formula	space group	system	method	remark	result	measured
hexagonal Al6FeGe2	P-62m	-	r2SCAN + SOC	-	magnetic anisotropy constant 0.037 MJ/m³; magnetic anisotropy energy 0.033 meV per magnetic atom	-
La8Ge3AsTe4	R-3m	-	r2SCAN+rVV10	-	states at the Fermi level per eV per atom of its element (La 5d) 0.30; states at the Fermi level per eV per atom of its element (La 4f) 0.032; states at the Fermi level per eV per atom of its element (Ge 4s) 0.001; states at the Fermi level per eV per atom of its element (Ge 4p) 0.090; states at the Fermi level per eV per atom of its element (As 4s) 0.001; states at the Fermi level per eV per atom of its element (As 4p) 0.033	-
HfO2 covered by Mg3Nb	-	-	r2SCAN with HSE06 band edges	a learned potential made the glass; doubtful	hole barrier 4.575 eV	-
monoclinic GaInO4Zn	P2/m	Li substituting for Zn adjacent to N substituting for O, atomically ordered alloy	r²SCAN	the host may rearrange around Li_Zn–N_O(+6); Li_Zn–N_O(+6) may not be converged; Li_Zn–N_O(+4) has rearranged away from the named sites; Li_Zn–N_O(+4) may not be converged	transition level above valence band (+6/+4) -0.76 eV	-
orthorhombic Hg2O4Si	Fddd	-	r2SCAN+rVV10	-	field gradient Vzz (Si) 0.52 ×10²¹ V/m²; field gradient Vzz (O) 9.22 ×10²¹ V/m²; field gradient's asymmetry (O) 0.60; quadrupole coupling size (O) 5.71 MHz; highest NQR line (O) 1.61 MHz	-
orthorhombic P14SnZn	Pnma	uniaxial [010] strain of +1.5%	WC	doubtful: the k-points may have missed a band edge, or a crossing of bands	computed band gap 0.72 eV	unstrained P14SnZn (Pnma): band gap 1.6 eV
ZrTi2WN2	Amm2	(010) surface, 10.4 Å film	PET-OMAD-S (machine-learned potential)	-	surface energy 1.94 J/m2	-
CaMg3Ag4	P4/mmm	-	r²SCAN	-	bulk modulus 59 GPa	-
MnCoNi4	Pmmm	-	r²SCAN	-	formation energy -0.06 eV/atom	-
La2Ru3	Fdd2	-	r²SCAN	-	interband ε2 (0.5 eV) 86; interband ε2 (0.75 eV) 46; interband ε2 (1 eV) 40; interband ε2 (1.25 eV) 38; interband ε2 (1.5 eV) 39; interband ε2 (2 eV) 30	-
trigonal HfS8Sn3	P3m1	lattice parameters set to TiSn3S8 values	rev-vdW-DF2	-	mean electron effective mass 0.45 m_e	-
BaMg2Au2	I4/mmm	-	GGA-PBEsol	-	elastic constant C33 73.44 GPa; elastic constant C44 22.21 GPa; Drude plasma energy (mean over directions) 4.836 eV; Drude plasma energy (in the basal plane) 4.878 eV; Drude plasma energy (along c) 4.750 eV; resistivity times mean free path, ρλ (mean over directions) 15.34 10⁻¹⁶ Ω m²	-
Cu2CdSnTe2S2	Fmm2	-	r2SCAN + SOC	The undoped crystal's own electrons and holes change the coefficient by 10 μV/K or more up to 10¹⁹ per cm³ at 300 K, up to 10²⁰ at 600 K and up to 10²⁰ at 900 K, and the second set's often at heavier doping and lower temperature too. Those values, of which some even have their sign reversed, hang on the gap, and on giving electrons and holes the same relaxation time. r2SCAN usually makes a gap too narrow. HSE06 gives these bands a gap of 0.53 eV	undoped Seebeck coefficient (c, 300 K) -136 μV/K; undoped Seebeck coefficient (c, 600 K) -107 μV/K; undoped Seebeck coefficient (c, 900 K) -99 μV/K	-
monoclinic Ag3Mg9Sr(110) slab	C2/m	-	r²SCAN	-	surface energy 0.78 J/m2	-
ZnTa2O6	P42/mnm	-	BEEF-vdW	without LO-TO splitting	highest zone-center phonon frequency 851 cm-1	-
triclinic P4Pr3Rb3S16	P-1	-	r2SCAN+rVV10	4f levels left out	gap slope with pressure -41.4 meV/GPa; computed gap slope with log volume 0.81 eV; computed least direct gap slope with log volume 0.83 eV; hydrostatic bulk modulus 19.5 GPa	-
MgGa4O7	C2/c	-	r²SCAN	-	electron Frohlich coupling 2.25; electron polaron binding 117 meV; electron polaron mass 0.51 m_e; hole Frohlich coupling 5.72; mean longitudinal polar phonon 51 meV	-
orthorhombic CsMnS3U	Cmcm	-	r2SCAN+rVV10	-	nearest neighbours (Mn–S) 2.35 Å; nearest neighbours (U–S) 2.77 Å; nearest neighbours (Cs–S) 3.50 Å	-
calcium titanate-type Al2MgO4	-	-	MACE-MPA-0 (machine-learned potential)	-	volume 8.8 Å³/atom	Al2MgO4 (Fd-3m): volume 9.42 Å³/atom (diffraction)
orthorhombic AgCl4I2	Imm2	-	HSE	-	computed band gap 0.00 eV	-
La2YO4	Fd-3m	-	r2SCAN, for the best-conducting or the mean polarisation	above a zero of ε1 at 1.21 eV that is too damped to count	energy of the lowest plasmon for the best-conducting or the mean polarisation 10.98 eV	-
orthorhombic GeSiTi	Fdd2	ε = +3% along [100], all other strain components zero	DFT-LDA	-	density of states within about 0.2 eV of the Fermi level 0.345 states/eV per atom; uniaxial stress, positive in tension 7.715 GPa	-
orthorhombic CaMnOS	Cmc21	-	r²SCAN	-	mean Bader basin volume (Ca) 12.9 Å³; mean Bader basin volume (Mn) 13.1 Å³; mean Bader basin volume (O) 16.1 Å³; mean Bader basin volume (S) 30.2 Å³	-
monoclinic AlBaBiO4	P21/m	-	r²SCAN	-	electron density of states mass 2.3 m_e; effective density of conduction states at 300 K 8.6e+19 per cm³; distance to the next conduction band 0.05 eV; hole mass 9.7 m_e; hole density of states mass 16 m_e; effective density of valence states at 300 K 1.6e+21 per cm³	-